- BaNi2Rh (space group R3m): r2SCAN magnetic moment per atom 0.00 μB/atom
- NiCd (space group P4/mmm, tetragonal): r2SCAN magnetic moment per atom 0.00 μB/atom
- Hf₂VGe₂ (space group P4/mbm, tetragonal): r2SCAN magnetic moment per atom 0.00 μB/atom
- K₂MnW₃O₁₂ (space group R3̄m, rhombohedral): r2SCAN+U magnetic moment per atom 0.17 μB/atom
- BaPdIn (space group Pbcm, orthorhombic): r2SCAN magnetic moment per atom 0.00 μB/atom
- Gd3Sn7 (space group Cmmm): r2SCAN magnetic moment per atom 0.00 μB/atom
- Fe₂CoP (space group I4̄, tetragonal): r2SCAN magnetic moment per atom 1.51 μB/atom
- EuIrGe₃ (space group I4mm, tetragonal): B3LYP magnetic moment per atom 1.39 μB/atom; vs experiment: saturation moment per atom = 1.4 μB (single crystal, in a saturating field, high-field magnetization)
- NaLi3Mo2Tc2O12 (space group Pn-3): r2SCAN+U magnetic moment per atom 0.00 μB/atom
- Cu₄AlP₂ (space group Amm2, orthorhombic): r2SCAN+rVV10 magnetic moment per atom 0.00 μB/atom
- NiCoMnMo₄B₇N₇S₈Cl₆ (space group P3, trigonal): r2SCAN+rVV10 magnetic moment per atom 0.00 μB/atom
- CuRuO₃ (space group Im3̄, cubic): r2SCAN magnetic moment per atom 0.30 μB/atom
- MnS (space group P4₂/mnm, tetragonal), at a pressure of 10 GPa: r2SCAN magnetic moment per atom 0.00 μB/atom
- V₂Sn₃Te₁₀ (space group C2/m, monoclinic): r2SCAN magnetic moment per atom 0.22 μB/atom
- chalcopyrite-type AgFeS₂: r2SCAN magnetic moment per atom 0.00 μB/atom
- ZnSiN₂ (space group Pmc2₁, orthorhombic): r2SCAN magnetic moment per atom 0.00 μB/atom